{"compound": "hexagonal Ti₆CoIn₂", "space_group": "P6̄2m", "method": "r2SCAN meta-GGA", "unscreened plasma frequency [eV]": 1.41, "Fermi velocity vF (rms) [×10⁵ m/s]": 1.09, "ρ0 × λ [×10⁻¹⁶ Ω m²]": 29.7, "plasma frequency along the direction where it is lowest [eV]": 1.28, "maximum Drude plasma frequency [eV]": 1.65, "ρλ along the most favorable axis [×10⁻¹⁶ Ω m²]": 22.8}
{"compound": "tetragonal CaPdAl₆", "space_group": "P4/mmm", "method": "HISS", "bulk modulus [GPa]": 82}
{"compound": "triclinic C₈H₈Fe₂N₈O₄S₂", "space_group": "P1̄", "system": "under 0.5 GPa", "method": "rVV10", "remark": "doubtful: the cell isn't fully relaxed", "cell volume per atom [Å³ per atom]": 12, "experimental value": "C8H8Fe2N8O4S2 (P-1) at ambient pressure: volume 12.20 Å³/atom (183 K, diffraction)"}
{"compound": "orthorhombic La₃SnN", "space_group": "Imm2", "method": "GGA-PBEsol", "lowest ω_opt(Γ) (< 0 if imaginary) [1/cm]": 56.83, "λ": 0.778, "electronic MFP λe (T = 300 K) [nm]": 2.322}
{"compound": "monoclinic Cu₂Ag₃Au₄", "space_group": "C2/m", "method": "r2SCAN meta-GGA", "average Cu Bader charge [e]": 0.34, "average Ag Bader charge [e]": 0.16, "average Au Bader charge [e]": -0.29}
{"compound": "monoclinic C₆H₄BrHgNO₂", "space_group": "C2/c", "method": "r²SCAN+rVV10 shifted to the HSE06 gap", "b-axis refractive index at 589 nm": 1.82, "refractive index at 26° from [001] at a wavelength of 589 nm": 1.97, "refractive index n at 13° from [100] (λ = 589 nm)": 2.00}
{"compound": "Gd0.75La1.25Sn2O7", "space_group": "Fd-3m", "system": "random alloy", "method": "r2SCAN meta-GGA", "volumetric mass density [g/cm³]": 7.08, "volume in excess of the Vegard's law prediction [%]": 0.0}
{"compound": "Hf6Pd7Ga16", "space_group": "Fm-3m", "method": "r2SCAN meta-GGA", "⟨V_Bader⟩(Hf) [Å³]": 16.1, "⟨V_Bader⟩(Pd) [Å³]": 18.7, "⟨V_Bader⟩(Ga) [Å³]": 15.2}
{"compound": "orthorhombic InGaS₂Se", "space_group": "Cmc2₁", "system": "two-dimensional structure, 2-layer slab", "method": "r²SCAN+D3(BJ)", "cleaving energy [J m⁻²]": 0.3}
{"compound": "rhombohedral Zr₅Zn₂C₃", "space_group": "R3̄m", "method": "PET-MAD-S 1.6 (machine-learned potential)", "heat of formation [eV atom⁻¹]": -0.7}
{"compound": "BaSb2F12", "space_group": "P-1", "method": "r²SCAN+rVV10", "shear modulus [GPa]": 17.3, "Young's modulus (Y) [GPa]": 42.9, "Poisson ratio": 0.24, "volumetric mass density [g/cm³]": 4.86, "bulk modulus under hydrostatic loading [GPa]": 27.5, "elastic anisotropy index Aᵁ": 0.81}
{"compound": "TaP(001) [I4₁md]/FeAl₆(001) [Cmcm] interface", "method": "r²SCAN+rVV10", "minimum interfacial distance [Å]": 2.61, "contact potential difference Φ(TaP) − Φ(FeAl₆) [eV]": 0.0879}
{"compound": "tetragonal Zr₆MnCu", "space_group": "I4/mmm", "method": "r²SCAN with spin–orbit coupling", "magnetic polarization J (spin only) [T]": 0.16}
{"compound": "Na2Ni(AsO4)(CO3)", "space_group": "P21/m", "method": "r²SCAN+U", "Js [T]": 0.076}
{"compound": "orthorhombic AgScPaS₄", "space_group": "Imma", "method": "r2SCAN meta-GGA", "average electron effective mass [m_e]": 0.52}
{"compound": "orthorhombic Ti₄V₃Mn₅", "space_group": "Amm2", "method": "r2SCAN meta-GGA", "Ti 3d PDOS at EF (states/eV/Ti atom)": 0.40, "V 3d PDOS at EF (states/eV/V atom)": 0.43, "Mn 3d PDOS at EF (states/eV/Mn atom)": 0.40}